LiAl2BrCl6 [Cc] | r2SCAN+rVV10 | compression modulus: 8 GPa
NaSnP [P63mc] | r2SCAN | ε∞: 8.97 | lowest optic-mode frequency ω_opt,min: 37 cm⁻¹ | highest optical phonon frequency for q → 0 including the nonanalytic term: 323 cm⁻¹ | Na vibrational wavenumber (in phase with its own images): 130 cm⁻¹
CsAlS2 [C2/c] | r2SCAN+rVV10 | E_f: -1.6 eV per atom
KZnScTe3 [Amm2] | r2SCAN | mass per unit volume: 4.54 g/cm³ | E_coh per atom: 3.35 eV per atom
BeP2O6 (beryllium metaphosphate) [P43212] | PBE0 | E_f: -2.4 eV per atom
W2ReB6 [Cmcm], NSP calculation | PBE | mass per unit volume: 12.08 g/cm³ | E_coh per atom: 7.29 eV per atom | N(EF): 0.26 per eV per atom
MnCoPtNi [Pmmm] | vdW-DF-C09 | net magnetization: 1.0 μ_B/atom
La2SnS4 [Cc] | r2SCAN+rVV10 | εs: 27
Co2RhAl3 [P-3m1] | PBEsol (remark: doubtful) | density of states within about 0.4 eV of the Fermi energy: 0.386 states/eV per atom
As2Se3 [P-3m1] | r2SCAN+rVV10 | mass per unit volume: 5.50 g/cm³ | E_coh per atom: 2.94 eV per atom [observed: As2Se3 (amorphous): density = 4.55 g/cm³; As2Se3 (phase not stated): cohesive energy = 2.93 eV per atom (heats of formation)]
Lu(SeO3)F [P21/m] | HSE06 | cell volume per atom: 16 Å^3/atom
TaVN [P3m1] | PET-MAD-S 1.6 (machine-learned potential) | E_f: -0.9 eV per atom
Na2TaWO6 [P4/mmm] | r2SCAN+rVV10 | lowest plasma energy ħω_p over all polarisations: 3.89 eV | solar-weighted absorptance of a planar surface: 51 % | plasmonic figure of merit −ε′/ε″ at 633 nm: 0.00 | optical reflectivity at a wavelength of 633 nm: 5 %
Mn7O8 [I4/mmm] | r2SCAN+U | E_f: -2.0 eV per atom
CN [Pnnm] | HSE06 | calculated bandgap: 5.2 eV
MnO2 (manganese dioxide) [P2/m] | r2SCAN+U | highest magnetic moment on any atom: 2.71 μ_B | magnetization: 0.76 T | energy change from FM to the most stable non-FM ordering: -13 meV per magnetic atom [observed: MnO2 (P42/mnm): ordered moment = 2.34 μB (for Mn)]
KLiHg2As2 [P-3m1], temperature: 300 | r2SCAN | intrinsic Seebeck coefficient S at 300 K (consensus of both scattering models): -4 μV K⁻¹
cubic perovskite CsAuBr3 | r2SCAN | G-modulus: 15 GPa | Young's modulus (Y): 39 GPa
HfTiO4 [P2/c] | r2SCAN | mass per unit volume: 7.26 g/cm³ | energy relative to competing phases: 19 meV per atom | E_coh per atom: 7.28 eV per atom [observed: HfTiO4 (Pbcn): density = 7.21 g/cm³]
Cu2ZrCl6 [P-3] | HSE06 | calculated bandgap: 3.0 eV
PtInAl [P4/nmm] | r2SCAN | net magnetization: 0.0 μ_B/atom
CeCoSi2 [Cmcm] | r2SCAN | G-modulus: 72.5 GPa | Young's modulus (Y): 184 GPa
CoCu7Be8 [Pm-3m] | r2SCAN | E_f: -0.1 eV per atom
VCrPt2 [P4/mmm], double counting: fixed, kelvin: 600 | PBEsol+DMFT at 600 K with a fixed double counting | magnetic-ion PDOS normalized to the total DOS at the poorer DMFT gap edge (0 when the gap is absent or determined by a wide band): 0.0 %
BaCuCoO3 [C2/c] | r2SCAN | highest magnetic moment on any atom: 1.67 μ_B | magnetization: 0.00 T | energy change from FM to the most stable non-FM ordering: -35 meV per magnetic atom
RaAl2Se4 [I422] | HSE06 | calculated min. direct gap: 4.09 eV
cubic boron nitride, under biaxial strain of -2% in the (110) plane | GW (G0W0 from PBE) | calculated smallest valence-to-conduction band gap at the same k-point: 10.88 eV [observed: BN (hexagonal (h-BN), P63/mmc): smallest direct gap = 6.45 eV (film, doped, 300 K, photocurrent excitation spectroscopy)]
Mn5PtGa2O12 [Immm] | r2SCAN | calculated bandgap: 0.0 eV
Mo2CrB2 [P4/mbm] | r2SCAN | mass per unit volume: 8.37 g/cm³ | energy relative to competing phases: -6 meV per atom | E_coh per atom: 5.85 eV per atom | N(EF): 0.51 per eV per atom
Hf2TiS6 [C2/m], 2D slab, layer count 2 | LDA | cleavage energy: 0.3 J m⁻²
TaRuS4 [P21/c], at 5 GPa | PBE | cell volume per atom: 16 Å^3/atom
alpha-vanadium(IV) oxide sulfate | r2SCAN+rVV10 (remark: the magnetic order is undecided) | highest magnetic moment on any atom: 0.71 μ_B | magnetization: 0.15 T | energy change from FM to the most stable non-FM ordering: 0.0 meV per magnetic atom